Measurements on GeO2 (P42/mnm) find a volume of 9.26 Å³/atom (diffraction). Calculations on GeO2 (Fddd) with r2SCAN meta-GGA yield a volume of 16.4 Å³ per atom.
With r2SCAN meta-GGA, we obtain for Ag<sub>2</sub>InS<sub>3</sub> (Cc) a states at the Fermi level of 0.57 per eV per atom.